Simulation summary

- Sr2Cu2CoO2S2 (space group I4/mmm): r2SCAN formation energy -1.56 eV/atom
- tetragonal IrCuAgF6 (space group P4_2nm, #102): r2SCAN magnetisation 0.096 T, spin polarisation at Fermi level -100 %
- tetragonal NaRbS (space group P4/nmm, #129), point defect Ba(Rb): HSE06 (remark: further charges may be stable) transition level above valence band (+1/0) 3.39 eV, transition level below conduction band (+1/0) 0.08 eV
- orthorhombic AlPdHf (013) surface (space group Amm2, #38): r2SCAN surface energy 1.87 J/m2
- rhombohedral TiFeBiSrO6 (space group R3, #146): r2SCAN (remark: not the ground state) volume 12.4 Å³/atom
- tetragonal Au8Cu (space group I4/mmm, #139): r2SCAN bulk modulus 155 GPa
- X1-Y2SiO5, point defect V(O), 4e site (0.29, 0.07, 0.34): DD-RSH-CAM transition level above valence band (+2/0) 4.86 eV, transition level below conduction band (+2/0) 3.31 eV, transition level above valence band (0/-1) 7.19 eV, transition level below conduction band (0/-1) 0.99 eV, transition level above valence band (-1/-2) 7.44 eV, transition level below conduction band (-1/-2) 0.74 eV
- film of Zn2SnO4 (010) [spinel (110)] on ZnGa2O4 (110): r2SCAN+rVV10 work of separation 1.90 J/m², shortest distance across 1.91 Å, interface dipole 0.184 eV
- tetragonal Mn2GeSe4 (space group I-42m, #121), ε_[001] = -2.4%, uniaxial: HSE06 mean electron effective mass 0.62 m_e
- triclinic RuCaBa2Sb3 (space group P-1, #2): r2SCAN density 5.62 g/cm³, energy above competing phases 98 meV/atom, cohesive energy 3.80 eV/atom, states at Fermi level 0.17 per eV per atom
- rhombohedral Sr6YFeB6O18 (space group R-3, #148): r2SCAN+U other spins edge below the valence band top 0.15 eV, other spins edge above the conduction band bottom 2.84 eV
- tetragonal SnGaV4 (space group P4/mmm, #123): r2SCAN (remark: without LO-TO splitting) highest zone-center phonon frequency 344 cm-1
- C8H10 (space group P21/c), at 1 GPa: PET-OMat-S+D3(BJ) (machine-learned potential) volume 8.0 Å³/atom; vs experimental value: C8H10 (P21/c) at ambient pressure: volume 9.18 Å³/atom (160 K, diffraction)
- monoclinic RbCsGeOS2 (space group C2/m, #12): r2SCAN+rVV10 field gradient Vzz (Cs) 8.16 ×10²¹ V/m², field gradient's asymmetry (Cs) 0.84, quadrupole coupling size (Cs) 0.677 MHz, highest NQR line (Cs) 0.134 MHz, field gradient Vzz (Rb) 3.81 ×10²¹ V/m², field gradient's asymmetry (Rb) 0.27
- Ba3Pd2Ge4 (space group C2/m): r2SCAN interband ε2 (3 eV) 9.2, interband ε2 (5 eV) 5.5
- monoclinic PtCuSe3 (space group C2/m, #12): r2SCAN interband ε2 (0.5 eV) 14, interband ε2 (0.75 eV) 11, interband ε2 (1 eV) 17, interband ε2 (1.25 eV) 16, interband ε2 (1.5 eV) 18, interband ε2 (2 eV) 18
- monoclinic Zn2Mg3Sr2 (space group C2/m, #12): r2SCAN formation energy -0.15 eV/atom
- hexagonal Ba3Sb2P (space group P-62m, #189), electron carriers: HSE06 with spin–orbit coupling Seebeck coefficient at 900 K (doping 1e+18 per cm³) -404 μV/K, Seebeck coefficient at 900 K (doping 1e+19 per cm³) -412 μV/K, Seebeck coefficient at 900 K (doping 1e+20 per cm³) -233 μV/K, Seebeck coefficient at 900 K (doping 1e+21 per cm³) -68 μV/K
- monoclinic HoTbPm2N4 (space group P2/m, #10): r2SCAN shifted to the HSE06 gap (remark: 4f levels left out) calculated onset above band gap 0.19 eV, onset of direct absorption at 10 per μm 1.00 eV, direct absorption at 589 nm 23 per μm, efficiency of an ideal solar cell 0.5 μm thick by direct absorption 19.5 %
- cubic TaCu3Te4 (space group P-43m, #215): HSE06 calculated least direct gap 2.28 eV, calculated band gap with spin-orbit coupling 1.67 eV
- tetragonal W3Ti2Ta (space group P4/mmm, #123): r2SCAN lowest optical phonon at the zone centre (negative if imaginary) 59.10 cm⁻¹
- monoclinic NaFr5Br6 (space group C2/m, #12): r2SCAN+rVV10 electrons per atom (filled shells, Br 4p) 5.8, band centre from the valence band top (filled shells, Br 4p) -0.41 eV
- rutile-type PdF2, initial symmetry Pnnm: HSE06 (remark: doubtful: it includes the strain energy of another functional's geometry) formation energy -1.13 eV/atom; vs experimental value: formation enthalpy -495 kJ/mol (at 298 K, by solution calorimetry)
- monoclinic K4B10O19H4 (space group C2/c, #15), point defect Pm(K), 8f site at (0.22, 0.39, 0.35): HSE06 (remark: 4f levels left out) transition level above valence band (-1/-2) 6.29 eV, transition level below conduction band (-1/-2) 0.72 eV